rock-salt ThC [Fm3̄m]
functional: r²SCAN+D4
volume: 19.1 Å³ per atom

Cs₂RbTl₃I₆ [C2/m]
functional: r²SCAN+rVV10
electrons per atom (filled shells, Cs 5p): 6.0
band centre from the valence band top (filled shells, Cs 5p): -7.37 eV
electrons per atom (filled shells, Rb 4p): 6.0
band centre from the valence band top (filled shells, Rb 4p): -9.98 eV
electrons per atom (filled shells, Tl 6s): 2.0
band centre from the valence band top (filled shells, Tl 6s): -3.62 eV

LuHgSn₂ [P4/nmm]
functional: PBEsol
formation energy: -0.43 eV per atom

Fe₃Ge₂O₈ [P2₁/c]
functional: r²SCAN+U
nearest neighbours (Ge–O): 1.73 Å
nearest neighbours (Fe–O): 1.97 Å

BaSrNCl (112̄0) [R3m], 15.7 Å film
functional: optB86b-vdW
surface electron affinity: 1.89 eV

BaCuF₅ [Immm]
functional: r2SCAN
electron density of states mass: 14 m_e
effective density of conduction states at 300 K: 1.3e+21 per cm³
hole mass: 2.2 m_e
hole density of states mass: 13 m_e
effective density of valence states at 300 K: 1.1e+21 per cm³
distance to the next valence band: 1.12 eV

Zr₄N₃ [C2/m]
functional: r2SCAN
spread of the superconducting gap over the Fermi surface in r2SCAN, with any correction for spin-orbit coupling: 47 %
London penetration depth without defects in r2SCAN, with any correction for spin-orbit coupling: 60 nm
coherence length without defects in r2SCAN, with any correction for spin-orbit coupling: 372 nm
product of λ and the phonons' mean square energy in r2SCAN, with any correction for spin-orbit coupling: 617 meV²
logarithmic mean energy of the phonons that couple in r2SCAN, with any correction for spin-orbit coupling: 27.8 meV

Pb₃SiGe₄ [Amm2]
functional: vdW-DF-cx
formation energy: 0.32 eV per atom

SrIn₄Ga₃ [P4/mmm]
functional: r2SCAN
permittivity at 633 nm (ε1): -2.6
permittivity at 633 nm (ε2): 28

SrSiO₃ [Pm3̄m]
functional: r2SCAN
rms displacement along one axis at 298 K (Sr): 0.056 Å
rms displacement along one axis at 298 K (Si): 0.053 Å
rms displacement along one axis at 298 K (O): 0.063 Å

YAu₄Ag₂ [I4/mmm], +1% biaxial strain in the (001) plane
functional: PBEsol
density of states within about 0.2 eV of the Fermi level: 0.528 states/eV per atom
energy relative to the unstrained cell: 2.062 meV/atom
mean in-plane stress, positive in tension: 1.866 GPa

ScNi₄As₂ [P4₂/mnm]
functional: r2SCAN
formation energy: -0.61 eV per atom

MgSbF5 [Immm]
functional: HSE06
volume: 14.9 Å³ per atom

Rb₃VTe₄ [I4̄3m]
functional: LDA
elastic constant C11: 32.94 GPa
elastic constant C12: 7.54 GPa
elastic constant C44: -3.79 GPa

Rb₂TlPO₄ [I4̄2m]
functional: HLE16
mean electronic relative permittivity: 2.466
long-wavelength refractive index (mean over directions): 1.571
birefringence (extraordinary less ordinary index): 0.101

La₈YIn₂ [Immm]
functional: r2SCAN
states at the Fermi level: 1.12 per eV per atom

Ag₂ZnSiTe₄ [I4̄2m]
functional: r²SCAN+rVV10 and r²SCAN
remark: signs depend on the cell's orientation
piezoelectric stress coefficient (e14): -0.02 C/m²
piezoelectric stress coefficient (e36): -0.04 C/m²

Ra₃In₂O₆ [I4/mmm]
functional: HSE06
calculated band gap: 1.85 eV

TbPt₂In [P6₃/mmc]
functional: r2SCAN
states at the Fermi level per eV per atom of its element (Tb 5d): 0.56
states at the Fermi level per eV per atom of its element (Pt 5d): 0.21
states at the Fermi level per eV per atom of its element (In 5s): 0.048
states at the Fermi level per eV per atom of its element (In 5p): 0.70

RbBa₂PtO₄ [I4/mmm]
functional: r2SCAN
distance to the next valence band of its spin: 0.00 eV

KMoO(P₂O₇) [P2₁/c]
functional: r²SCAN+U shifted to the HSE06 gap
refractive index at long wavelengths: 1.73
electronic permittivity: 2.99
refractive index at 589 nm: 1.76
birefringence at long wavelengths: 0.102
birefringence at 589 nm: 0.113
Abbe number: 29

WCl₆ [R3̄], at 4 GPa
functional: rev-vdW-DF2
remark: without LO-TO splitting
highest zone-center phonon: 417 cm⁻¹
lab value: WCl6 (R-3) at ambient pressure: highest zone-centre phonon 409 cm⁻¹ (powder, 295 K, FT-Raman)

Cu₂ZnGeSeS₃ [Cm]
functional: r2SCAN
lattice thermal conductivity along a at 300 K by the Boltzmann equation in r2SCAN: 7.94 W/(m K)
lattice thermal conductivity along b at 300 K by the Boltzmann equation in r2SCAN: 6.92 W/(m K)
lattice thermal conductivity along c at 300 K by the Boltzmann equation in r2SCAN: 7.08 W/(m K)
free path beyond which half of the heat is carried at 300 K by the Boltzmann equation in r2SCAN: 206.0 nm
mean lattice thermal conductivity with one isotope of each element at 300 K by the Boltzmann equation in r2SCAN: 7.28 W/(m K)
share of the heat-carrying phonons' scattering that is by four-phonon collisions at 300 K by the Boltzmann equation in r2SCAN: 12.4 %

YPt₂CuAl [I4̄m2]
functional: r2SCAN
plasma frequency: 5.16 eV
rms Fermi velocity: 6.77 ×10⁵ m/s
resistivity times mean free path: 13.0 ×10⁻¹⁶ Ω m²
lowest plasma frequency: 4.96 eV
highest plasma frequency: 5.26 eV
resistivity times mean free path along best axis: 12.3 ×10⁻¹⁶ Ω m²